| Compound | Space group | Case | Theory | Remark | Result | experiment |
|---|---|---|---|---|---|---|
| monoclinic Ba<sub>2</sub>Ag<sub>2</sub>Cd<sub>2</sub>S<sub>5</sub> | C2/m, no. 12 | - | HSE06 | - | average distance from Ag to its 3 nearest neighbors 2.516 angstrom | - |
| orthorhombic SrBiO<sub>2</sub>Cl | Cmcm, no. 63 | - | r2SCAN | - | m<sub>h</sub>* (∥ a) 1.1 m_e; hole effective mass along c 4.7 m_e | - |
| rhombohedral Sr<sub>3</sub>ZnPdO<sub>6</sub> | R-3c, no. 167 | 300 K | r2SCAN | - | upper cut-off frequency enclosing 50% of the integrated spectral thermal conductivity κ(ω) for 100 nm grains 73 cm-1; upper cut-off frequency enclosing 90% of the integrated spectral thermal conductivity κ(ω) for 100 nm grains 263 cm-1 | - |
| orthorhombic MnCo<sub>5</sub>Tl<sub>6</sub> | Cmmm, no. 65 | -1% isotropic strain within the (001) plane | PBEsol | - | a 4.408 angstrom; lattice parameter b 13.48 angstrom; c-axis lattice parameter 6.493 angstrom; ρ<sub>calc</sub> 13.57 g/cm^3; mean nearest-neighbour distance 2.707 angstrom; minimum first-shell distance around Co 2.667 angstrom | - |
| alpha-calcium fluoride | - | conduction electrons | HSE06 + spin-orbit coupling | - | maximum PF/τ at 300 K 3.1 ×10¹⁰ W/(m K² s); maximum PF/τ at 600 K 8.7 ×10¹⁰ W/(m K² s); maximum PF/τ at 900 K 16 ×10¹⁰ W/(m K² s) | - |
| La3LuSc2O9 | P3m1 | - | r2SCAN | - | m<sub>e</sub>* 1.81 m_e | - |
| FeP2O6 | C2/c | - | r²SCAN+U | - | T<sub>N</sub> 11 K; T<sub>MF</sub> 17 K; θ<sub>CW</sub> 5.4 K; total magnon bandwidth W<sub>mag</sub> 3.7 meV; largest spin-wave velocity 0.50 km s⁻¹; smallest spin wave velocity 0.39 km s⁻¹ | - |
| monoclinic CuAs<sub>2</sub> | P2<sub>1</sub>/c, no. 14 | - | r2SCAN | - | C11 123 GPa; C12 54.6 GPa; C13 56.5 GPa; C22 122 GPa; C23 55.6 GPa; C33 109 GPa | - |
| orthorhombic MgZr<sub>3</sub> | Pmmn, no. 59 | - | r2SCAN | - | atomic volume 22.7 Å3/atom | - |
| monoclinic SrMg<sub>3</sub>Al<sub>2</sub> | C2/m, no. 12 | - | r2SCAN | metallic, and in good metals electrons carry most of the heat | K/G 1.64; compressional wave velocity 5.51 km s⁻¹; shear-wave speed c<sub>s</sub> 3.19 km s⁻¹; average acoustic velocity 3.54 km s⁻¹; Debye temperature (Θ<sub>D</sub>) 358 K; minimum lattice thermal conductivity 0.76 W m⁻¹ K⁻¹ | - |
| tetragonal ordered ZnSn<sub>0.5</sub>Ge<sub>0.5</sub>P<sub>2</sub> | I-4, no. 82 | +1.2% shear deformation between [100] and [001] | r2SCAN | - | lowest Γ-point phonon frequency excluding acoustic modes (imaginary reported as negative) 93.12 cm-1; mean electronic dielectric constant ε<sub>∞</sub> 10.57; isotropically averaged refractive index n(λ → ∞) 3.252 | - |
| triclinic LiPd(IO<sub>3</sub>)<sub>4</sub> | P-1, no. 2 | - | r²SCAN+rVV10 | - | energy above hull (E<sub>hull</sub>) 2 meV per atom; atomization energy per atom 3.10 eV/atom; ρ<sub>calc</sub> 5.36 g/cm^3; ΔE<sub>f</sub> with SOC -0.529 eV/atom | - |
| SrO<sub>2</sub>(001) grown on SrTiO<sub>3</sub>(100) | - | - | r²SCAN+rVV10 | - | work of interfacial separation 0.595 J/m^2; shortest interfacial contact distance 2.46 angstrom; interfacial dipole energy -0.450 eV | - |
| orthorhombic PbSnS<sub>2</sub> | Pmc2<sub>1</sub>, no. 26 | temperature: 600, bands: hse06, carriers: electrons, doping: 19 | strained cells' levels (r²SCAN, without spin-orbit coupling) | - | deformation potential Ξ of the conduction band 1.7 eV | - |
| rhombohedral Fe<sub>3</sub>Co<sub>4</sub> | R-3m, no. 166 | - | r2SCAN | - | ρλ along the worst axis 10.2 ×10⁻¹⁶ Ω m²; transport spin polarization P<sub>t</sub> 71 % | - |
| monoclinic CuBF<sub>4</sub> (copper(I) tetrafluoroborate) | P2<sub>1</sub>/c, no. 14 | - | r2SCAN | - | minimum B–F interatomic distance 1.38 angstrom; minimum Cu–F interatomic distance 1.94 angstrom | - |
| monoclinic ordered Mg<sub>0.125</sub>Zn<sub>0.875</sub>O | Cm, no. 8 | Al at the Zn position, at (0.58, 0, 0.67) on Wyckoff site 2a, growth optimized to form this defect | r²SCAN with HSE06 band edges | further charges may be stable | midgap formation energy -1.02 eV | - |
| orthorhombic CePt | Cmcm, no. 63 | - | PBEsol | - | atomic volume 22.5 Å3/atom | volume 23.78 Å³/atom (diffraction) |
| monoclinic RbSr<sub>2</sub>PuBr<sub>8</sub> | P2/m, no. 10 | - | r²SCAN+rVV10 | - | electron effective mass m<sub>n</sub>* (density of states) 12 m_e; effective conduction band density of states (300 K) 9.9e+20 cm⁻³; energy difference from the first conduction band to the next with the same spin 0.05 eV; energy of the opposite-spin conduction band minimum above the CBM 1.68 eV; hole DOS mass m<sub>dh</sub> 19 m_e; effective density of states in the valence band at 300 K 2.1e+21 cm⁻³ | - |
| monoclinic RbKCuCl<sub>4</sub> | P2<sub>1</sub>/m, no. 11 | - | r²SCAN+U+rVV10 | - | minimum Cu–Cl interatomic distance 2.20 angstrom; minimum K–Cl interatomic distance 3.08 angstrom; minimum Rb–Cl interatomic distance 3.26 angstrom | - |
| tetragonal CaScPd<sub>2</sub> | P4/mmm, no. 123 | - | r2SCAN | - | ρλ along the worst axis 11.7 ×10⁻¹⁶ Ω m² | - |
| Ge3O4 | P42/mbc | interstitial H | r²SCAN with HSE06 band edges | - | spectral width of the emission at T = 300 K (e⁻ capture, initial q = 0) 0.64 eV | - |
| orthorhombic Sr<sub>2</sub>Pt<sub>5</sub>Ga<sub>4</sub> | Fmmm, no. 69 | - | r2SCAN | metallic, and in good metals electrons carry most of the heat | K/G 2.15; compressional wave velocity 4.05 km s⁻¹; shear-wave speed c<sub>s</sub> 2.17 km s⁻¹; average acoustic velocity 2.42 km s⁻¹; Debye temperature (Θ<sub>D</sub>) 267 K; minimum lattice thermal conductivity 0.64 W m⁻¹ K⁻¹ | - |
| cubic Xe (xenon) | Im-3m, no. 229 | +2.4% shear deformation between [001] and [110] | LDA | - | m<sub>e</sub>* 0.33 m_e | - |
| monoclinic TaPd<sub>4</sub>Pt | C2/m, no. 12 | - | r2SCAN | - | ρλ along the worst axis 12.7 ×10⁻¹⁶ Ω m² | - |
| triclinic Ba<sub>6</sub>Co<sub>25</sub>S<sub>27</sub> | P-1, no. 2 | - | r2SCAN | - | effective density of states in the valence band at 300 K 4.9e+19 cm⁻³; E(VB) − E(VB−1) in the spin channel of the valence-band maximum 0.05 eV; energy separation between the spin-up and spin-down valence-band maxima 0.06 eV | - |
| triclinic C<sub>16</sub>H<sub>32</sub>Co<sub>3</sub>N<sub>6</sub>O<sub>16</sub>S<sub>2</sub> | P-1, no. 2 | - | r²SCAN+rVV10 shifted to the HSE06 gap | - | refractive index in the long-wavelength limit 1.63; optical permittivity ε<sub>opt</sub> 2.67; refractive index at a wavelength of 589 nm 1.65; long-wavelength Δn 0.073; birefringence at a wavelength of 589 nm 0.081; Abbe no. 54 | - |
| trigonal RbHgTlCl<sub>6</sub> | P312, no. 149 | neutral interstitial Li, calculated in a cell of 27 atoms | r2SCAN | doubtful: the moment doesn't fit the electron count, so bands are partly filled on this k-mesh | total magnetization of the cell 0.750 μ_B; maximum local spin moment 0.082 μ_B | - |
| Sr2ZnRuO6 | C2/m | - | r2SCAN | - | dω/dP of the highest-frequency phonon 6.2 cm-1/GPa; mode Grüneisen parameter γ(ω<sub>max</sub>) 1.22; smallest Gruneisen parameter of phonon modes at 50 cm-1 and above 0.31; K 149 GPa | - |
| monoclinic SrIrSn<sub>2</sub> | P2<sub>1</sub>/m, no. 11 | - | r2SCAN | - | minimum Ir–Sn interatomic distance 2.58 angstrom; minimum Sr–Sn interatomic distance 3.51 angstrom | - |
| monoclinic AlCrO<sub>2</sub>(OH)<sub>2</sub> | Pm, no. 6 | - | r²SCAN+U, with HSE06's ε∞ | - | static k value 9.6 | - |
| FeRh6Ir | P4/mmm | - | r2SCAN | - | electronic DOS at the Fermi energy 0.82 per eV per atom | - |